[r2SCAN+rVV10] face-centered cubic Pt(110)/hexagonal YSF(0001) interface, coincidence cell 3 (remark: this method failed a lab check: work of separation): work of separation = 0.434 J/m²
[r2SCAN+U] Sr2FeAlO6 [Fm-3m]: plasma frequency = 0.70 eV, rms Fermi velocity = 1.78 ×10⁵ m/s, resistivity times mean free path = 212 ×10⁻¹⁶ Ω m²
[r2SCAN shifted to the HSE06 gap + spin-orbit coupling] CsYTe2 [R-3m]: calculated onset above band gap = 0.90 eV, onset of direct absorption at 10 per μm = 2.71 eV, direct absorption at 589 nm = 0.00 per μm, efficiency of an ideal solar cell 0.5 μm thick by direct absorption = 6.9 %
[r2SCAN + spin-orbit coupling] MgSO4 [Pnma], hole-type charge carriers: highest power factor over relaxation time (300 K) = 15 ×10¹⁰ W/(m K² s), highest power factor over relaxation time (600 K) = 26 ×10¹⁰ W/(m K² s), highest power factor over relaxation time (900 K) = 29 ×10¹⁰ W/(m K² s)
[r2SCAN] LaNi2As2 [I4/mmm]: width of hyperbolic range = 0.00 eV, mean interband ε2 from 800 to 2500 nm = 33
[r2SCAN] α-quartz GeO2, diffusion of interstitial S, +2 charge state (remark: this method missed its lab check): migration barrier (in all three dimensions) = 1.19 eV
[r2SCAN+rVV10] KLa2CuS4 [Cmcm]: hole mass (along a) = 0.99 m_e, hole mass (along c) = 3.8 m_e, hole mass (along b) = 16 m_e
[r2SCAN with independent particles and HSE06's gap, at long wavelengths] MgGa2GeN4 [I-42m], gap: HSE06, wavelength: 532, thickness: 500: long-wave refractive index by independent particles = 2.18, long-wave birefringence by independent particles = 0.017
[r2SCAN] HfZrPt [Fmmm]: site moments (Hf) = 0.12 μB, site moments (Zr) = -0.08 μB
[Boltzmann equation in PET-MAD, on a structure that the potential relaxed and DFT didn't] HgAl2GeAs4 [I-4], temperature: 300, grain: 50: mean lattice thermal conductivity in grains of 50 nm at 300 K by the Boltzmann equation in a learned potential = 2.81 W/(m K)
[r2SCAN] Mg9Si5 [R-3c]: states at the Fermi level = 0.041 per eV per atom
[r2SCAN] monoclinic BaIrO3 [C2/m]: volume = 14.0 Å³/atom; vs experiment: BaIrO3 (Pm-3m): volume = 13.79 Å³/atom (diffraction)
[r2SCAN] Hf6AuIn [Pm-3]: mean Bader charge (Hf) = 0.64 e, mean Bader charge (Au) = -2.33 e, mean Bader charge (In) = -1.50 e
[r2SCAN+rVV10 with HSE06 band edges] BaPdTe [I4_1md], I replacing Te (I_Te): transition level above valence band (+1/0) = 1.07 eV, transition level below conduction band (+1/0) = 0.01 eV
[HSE06] zincblende BN, diffusion of interstitial As, -1 charge state (remark: this method missed its lab check): migration barrier (in all three dimensions) = 6.89 eV
[r2SCAN] Au2InSn3 [P-4m2]: phonon-limited resistivity at 300 K = 21.2 μΩ cm
[r2SCAN] AgCuVO4 [I-4]: distance to the next valence band of its spin = 0.11 eV
[r2SCAN] LaAl11 [I41/amd]: shear modulus = 28.5 GPa, Young's modulus = 76.7 GPa, Poisson ratio = 0.34, density = 3.33 g/cm³, hydrostatic bulk modulus = 81.1 GPa, universal anisotropy index = 0.06
[HSE06 + spin-orbit coupling] HgCdSe (Hg content 50%)/AlGaSb (Al content 37.5%) heterojunction, pseudomorphic on GaSb(110): hole barrier from the first layer into the second = -0.927 eV, calculated first layer's gap = 0.515 eV, calculated second layer's gap = 1.047 eV
[r2SCAN+rVV10] CuCdGaS3 [Cm]: formation energy = -0.71 eV/atom
[r2SCAN+rVV10] hexagonal BaAg5(0001)/hexagonal WN(0001) interface: work of separation = 3.28 J/m², shortest distance across = 2.83 Å, contact potential = -1.05 eV
[HSE06] U4As3N4 [Amm2]: calculated band gap = 0.00 eV
[r2SCAN] In9Sn2Bi [P4/mmm], Sn-119 Mossbauer data: isomer shift against CaSnO3 or SnO2 (Sn) = 2.86 mm/s, quadrupole splitting (Sn) = 0.08 mm/s
[r2SCAN] Cr2Mn21C6 [P1]: elastic constant (C11) = 278 GPa, elastic constant (C12) = 59.4 GPa, elastic constant (C13) = 61.7 GPa, elastic constant (C22) = 249 GPa, elastic constant (C23) = 64.7 GPa, elastic constant (C33) = 245 GPa